In experiments on ThSe2 (Pnma), the volume is 25.41 Å³/atom (diffraction). At the PBE level, ThSe2 in Pnma shows a volume of 25.8 Å³ per atom.